{"compound": "Li2LaAlO4", "space_group": "P3121", "method": "r2SCAN+U ΔSCF, scaled to measurement", "estimated energy of Ce³⁺'s lowest 4f-5d absorption [eV]": 3.07}
{"compound": "Al3 O7 Sr1 Y1", "space_group": "Cmm2", "system": "site: Sr", "method": "r2SCAN+U ΔSCF, scaled to measurement", "estimated energy of Ce³⁺'s lowest 4f-5d absorption [eV]": 3.56}
{"compound": "Ac1 Cs2 F5", "space_group": "Pnma", "method": "PBEsol ΔSCF, scaled to measurement", "estimated energy of Ce³⁺'s lowest 4f-5d absorption [eV]": 4.19}
{"compound": "Gd(C2H3O2)2(HCO2)·2H2O", "space_group": "P2_1/m", "method": "PBEsol ΔSCF, scaled to measurement", "estimated energy of Ce³⁺'s lowest 4f-5d absorption [eV]": 3.65}